Computed values

compound & symmetry & system & theory & result & measured \\
\hline
HfMgN$_{2}$ & R$\bar{3}$m & at a pressure of 7.5 GPa & r2SCAN meta-GGA & lattice constant a 3.140 Å; lattice constant c 15.09 Å; density 8.920 g/cm³; mean distance to the nearest neighbour 2.192 Å; shortest distance from Hf to its first shell of neighbours 2.176 Å; longest distance from Hf to its first shell of neighbours 2.176 Å & - \\
AlIn$_{3}$N$_{4}$ & Pmm2 & Pb at the In position (PbIn) (site 2 of 2), 1/12 substitution & r2SCAN meta-GGA & lattice constant a 3.409 Å; lattice constant b 6.924 Å; lattice constant c 4.852 Å; mean distance from the doped site to its 4 nearest neighbours 2.245 Å; change in volume per atom 1.342 % & - \\
ε1-Cu$_{3}$Ge & - & under biaxial strain of +1% in the (001) plane & r2SCAN meta-GGA & lattice constant a 4.221 Å; lattice constant b 5.288 Å; lattice constant c 4.479 Å; density 8.745 g/cm³; mean distance to the nearest neighbour 2.565 Å; shortest distance from Cu to its first shell of neighbours 2.555 Å & Cu3Ge (Pmmn): a = 4.2 Å (on the paper's own axes) \\
SnGe3S4 & Pmmm & - & r2SCAN meta-GGA & lattice constant a 3.881 Å; lattice constant b 5.511 Å; lattice constant c 7.797 Å; density 4.628 g/cm³; mean distance to the nearest neighbour 2.712 Å; shortest distance from Sn to its first shell of neighbours 2.756 Å & - \\
Ni$_{3}$Ti$_{5}$ & P4/mmm & - & r2SCAN meta-GGA & lattice constant a 2.980 Å; lattice constant c 12.83 Å & - \\
La3Zn2Al & P4/mmm & - & r2SCAN meta-GGA & lattice constant a 3.731 Å; lattice constant c 11.58 Å; density 5.916 g/cm³; mean distance to the nearest neighbour 3.259 Å; mean distance from Al to its 8 nearest neighbours 3.299 Å & - \\
CdHgZn2Te4 & Cm & - & r2SCAN meta-GGA & lattice constant a 14.94 Å; lattice constant b 4.476 Å; lattice constant c 7.746 Å; density 6.213 g/cm³; mean distance to the nearest neighbour 2.698 Å; β of the conventional cell 99.97 ° & - \\
wurtzite GaP & P63mc & - & HSE06 hybrid DFT & lattice constant a 3.853 Å; lattice constant c 6.347 Å & GaP (P63mc): a = 3.842, c = 6.335 Å (nanostructure, synchrotron X-ray diffraction) \\
MgMo$_{2}$Si$_{2}$ & P4/mbm & - & DFT (PBEsol) & lattice constant a 6.601 Å; lattice constant c 3.299 Å; density 6.293 g/cm³; mean distance to the nearest neighbour 2.494 Å & - \\
P$_{8}$S$_{9}$ & R$\bar{3}$m & - & r2SCAN+D3(BJ) & lattice constant a 3.406 Å; lattice constant c 92.35 Å; density 2.879 g/cm³; mean distance to the nearest neighbour 2.380 Å & - \\
As$_{4}$La$_{8}$PSb$_{3}$ & I4/mmm & - & r2SCAN meta-GGA & lattice constant a 8.940 Å; lattice constant c 12.65 Å; density 5.937 g/cm³; mean distance to the nearest neighbour 3.129 Å; shortest distance from P to its first shell of neighbours 3.074 Å; longest distance from P to its first shell of neighbours 3.083 Å & - \\
CdHg$_{2}$MgSe$_{4}$ & I$\bar{4}$2m & under biaxial strain of +3% in the (110) plane & HSE06 hybrid DFT & lattice constant a 6.141 Å; lattice constant c 12.54 Å; density 6.005 g/cm³; mean distance to the nearest neighbour 2.641 Å; shortest distance from Hg to its first shell of neighbours 2.697 Å; longest distance from Hg to its first shell of neighbours 2.713 Å & - \\
C2N4O4Te3 & C2/c & +3% uniaxial strain along [100] & HSE06+D3 & lattice constant a 14.77 Å; lattice constant b 9.118 Å; lattice constant c 9.252 Å; density 3.506 g/cm³; mean distance to the nearest neighbour 1.506 Å; shortest distance from N to its first shell of neighbours 1.226 Å & - \\
Cu2Ga4S6IBr & P1 & at 6 GPa & HSE06 hybrid DFT & lattice constant a 6.349 Å; lattice constant b 7.249 Å; lattice constant c 7.443 Å; density 4.728 g/cm³; mean distance to the nearest neighbour 2.264 Å; shortest distance from Ga to its first shell of neighbours 2.230 Å & - \\
BaAg2AlS4 & I222 & - & r2SCAN meta-GGA & lattice constant a 6.718 Å; lattice constant b 6.913 Å; lattice constant c 7.900 Å; density 4.601 g/cm³; mean distance to the nearest neighbour 2.430 Å & - \\
Zr3Pt2Ni & P21/m & - & DFT (PBEsol) & lattice constant a 5.347 Å; lattice constant b 4.239 Å; lattice constant c 9.540 Å; density 11.18 g/cm³; mean distance to the nearest neighbour 2.719 Å; β of the conventional cell 96.72 ° & - \\
Ni$_{3}$PdPtZr & R3m & - & r2SCAN meta-GGA & lattice constant a 4.813 Å; lattice constant c 12.17 Å; density 11.60 g/cm³; mean distance to the nearest neighbour 2.542 Å & - \\
CoCu5 & P4/mmm & +0.75% uniaxial strain along [001] & r2SCAN meta-GGA & lattice constant a 2.482 Å; lattice constant c 11.09 Å; density 9.150 g/cm³; mean distance to the nearest neighbour 2.482 Å; shortest distance from Co to its first shell of neighbours 2.482 Å; longest distance from Co to its first shell of neighbours 2.556 Å & - \\
Al$_{2}$WZn & I$\bar{4}$m2 & - & r2SCAN meta-GGA & lattice constant a 3.703 Å; lattice constant c 8.457 Å; density 8.684 g/cm³; mean distance to the nearest neighbour 2.618 Å; shortest distance from Zn to its first shell of neighbours 2.618 Å; longest distance from Zn to its first shell of neighbours 2.810 Å & - \\
zinc-blende MgTe & - & - & HSE06 hybrid DFT & lattice constant a 6.463 Å; density 3.737 g/cm³; mean distance to the nearest neighbour 2.799 Å & a = 6.42 Å (zincblende); MgTe (wurtzite, P63mc): density 3.85 g/cm³ \\
BiOS$_{2}$Te & P4/nmm & - & r2SCAN meta-GGA & lattice constant a 3.965 Å; lattice constant c 13.29 Å & - \\
CrO$_{6}$W & P4/nmm & - & r2SCAN meta-GGA & lattice constant a 5.083 Å; lattice constant c 8.682 Å; density 4.913 g/cm³; mean distance to the nearest neighbour 1.750 Å; shortest distance from O to its first shell of neighbours 1.594 Å; longest distance from O to its first shell of neighbours 1.868 Å & - \\
fcc Ni & - & - & DFT (PBEsol) & lattice constant a 3.463 Å & a = 3.517 Å (fcc) \\
N$_{4}$SiSnZn$_{2}$ & I$\bar{4}$ & - & r2SCAN meta-GGA & lattice constant a 4.589 Å; lattice constant c 8.936 Å; density 5.888 g/cm³; mean distance to the nearest neighbour 1.867 Å; shortest distance from Si to its first shell of neighbours 1.756 Å; longest distance from Si to its first shell of neighbours 1.756 Å & - \\
Ti6CoCu & I4/mmm & - & r2SCAN meta-GGA & lattice constant a 4.208 Å; lattice constant c 13.77 Å; density 5.579 g/cm³; mean distance to the nearest neighbour 2.664 Å & - \\
HfMoN$_{6}$Nb$_{4}$ & R3 & C at the N position (CN) (site 1 of 2), 16.7% C-doped & r2SCAN meta-GGA & lattice constant a 5.187 Å; lattice constant c 16.62 Å; mean distance from the doped site to its 6 nearest neighbours 2.206 Å; change in volume per atom 0.668 % & - \\
Li2MnF5 & C2/c & Pt substituting for Mn, 1 in 4 & DFT (PBEsol) & lattice constant a 10.03 Å; lattice constant b 4.992 Å; lattice constant c 7.470 Å; mean distance from the doped site to its 4 nearest neighbours 1.976 Å; change in volume per atom 2.026 % & - \\
K$_{2}$HN$_{3}$C$_{3}$O$_{3}$ & Cmcm & - & HSE06 hybrid DFT & lattice constant a 13.17 Å; lattice constant b 6.627 Å; lattice constant c 7.046 Å & a = 13.097, b = 6.627, c = 6.884 Å (293 K, diffraction, on the paper's own axes) \\
rhombohedral perovskite AlLaO$_{3}$ & - & under biaxial strain of -1.5% in the (0001) plane & r2SCAN meta-GGA & lattice constant a 5.288 Å; lattice constant c 13.20 Å; density 6.668 g/cm³; mean distance to the nearest neighbour 2.014 Å; shortest distance from O to its first shell of neighbours 1.885 Å; longest distance from O to its first shell of neighbours 1.885 Å & unstrained AlLaO3 (perovskite, R-3c): a = 3.78 Å; unstrained AlLaO3 (rhombohedral perovskite, R-3c): density 6.51 g/cm³ \\
As$_{2}$In$_{4}$NP & R3m & uniaxial strain ε = -2% along [1$\bar{1}$00] & r2SCAN meta-GGA & lattice constant a 4.038 Å; lattice constant c 40.52 Å; density 5.614 g/cm³; mean distance to the nearest neighbour 2.428 Å; shortest distance from P to its first shell of neighbours 2.512 Å; longest distance from P to its first shell of neighbours 2.562 Å & - \\
Sc5Al3N8 & P2/m & O substituting for N (site 2 of 4), 1 in 16 & r2SCAN meta-GGA & lattice constant a 6.109 Å; lattice constant b 3.058 Å; lattice constant c 8.760 Å; mean distance from the doped site to its 6 nearest neighbours 2.232 Å; change in volume per atom -0.239 % & - \\
Dy$_{4}$GaS$_{9}$Sb & Aea2 & - & HSE06 hybrid DFT & lattice constant a 13.464 Å; lattice constant b 13.819 Å; lattice constant c 14.104 Å & a = 13.476, b = 13.81, c = 14.011 Å (293 K, diffraction, on the paper's own axes) \\